Simulation summary

crystal & symmetry & case & method & resistivity at 300 K [μΩ cm] & experiment \\
\hline
orthorhombic Mg2ZnSi & Amm2 & - & r2SCAN & 9.9 & - \\
cubic NbO & Pm-3m & ε_[111] = -0.5%, uniaxial & PBEsol & 14.6 & unstrained NbO (Pm-3m): resistivity 21 μΩ cm (295 K) \\